* La$_3$BiO$_7$ in Cmcm: r2SCAN shear modulus 65 GPa, E 167 GPa
* Zr(AsO$_4$)F in C2/m, absolute temperature 300 K: r2SCAN a-axis κ$_{ph}$ within one 100 nm crystallite 3.9 W/m-K, lattice thermal conductivity κ$_L$ of an individual 100 nm crystallite along the b axis 3.4 W/m-K, κ$_L$ along c in a single 100 nm grain 3.2 W/m-K
* P63/mmc Ti2AlN(0001) on R-3 ZnGeO3(0001): r2SCAN+rVV10 d$_{min}$ (film–substrate) 2.34 angstrom, interface dipole barrier 2.04 eV
* TiCo$_4$Ga in F$\bar{4}$3m: r2SCAN + spin-orbit coupling μ₀M_spin 0.94 T
* CrB-type ZrPd: r2SCAN formation enthalpy -0.67 eV per atom; vs experiment: ZrPd (Cm): formation enthalpy = -122.6 kJ/mol (high-temperature mixing calorimetry at 1400 K)
* t-barium tetrafluorostannate, 119Sn Mössbauer parameters: r2SCAN+rVV10 Sn isomer shift relative to CaSnO$_3$ or SnO$_2$ 3.23 mm/s, ΔE$_Q$(Sn) 2.15 mm/s, EFG V$_{zz}$ (Sn) -26.0 ×10²¹ V/m², EFG asymmetry parameter η at the Sn site 0.00
* Sc5HfC4 in C2/m: r2SCAN (remark: metallic, and in good metals electrons carry most of the heat) bulk/shear modulus ratio 1.36, longitudinal elastic wave velocity (v$_l$) 7.00 km s⁻¹, transverse elastic wave velocity v$_t$ 4.27 km s⁻¹, Debye sound velocity v$_D$ 4.71 km s⁻¹, θ$_{Debye}$ 562 K, minimum lattice thermal conductivity 1.4 W/m-K
* Ni2Si2Tm in I4/mmm: r2SCAN calculated density 7.90 g/cc, signed distance to the hull of all other phases (positive above) -57 meV per atom, Fermi-level density of states 0.59 per eV per atom
* Al2Au2LaMg in P-3m1: r2SCAN V/N 21.0 Å3/atom
* LaY$_2$Te$_4$ in Cmcm: r2SCAN+rVV10 bulk modulus B$_0$ 52 GPa
* Li$_3$NpV$_2$Se$_6$ in P$\bar{1}$: r2SCAN mean Bader atomic volume of lithium 3.9 Å³, mean Bader atomic volume of neptunium 19.7 Å³, mean Bader atomic volume of vanadium 11.4 Å³, mean Bader atomic volume of selenium 31.6 Å³
* ZnFeSnF6 in C2: r2SCAN+U band gap pressure coefficient -17.2 meV/GPa, calculated derivative of the band gap with respect to ln V 0.98 eV, calculated derivative of the smallest direct gap with respect to ln V 0.39 eV, slope of ln(magnetic moment) vs. ln(volume) 0.00, bulk modulus under hydrostatic loading 57.1 GPa